Computed values

In experiments on SiO2 (P42/mnm), the volume is 7.76 Å³/atom (diffraction). When rutile-type SiO₂ is calculated with LDA, the mean atomic volume is 7.7 Å3/atom.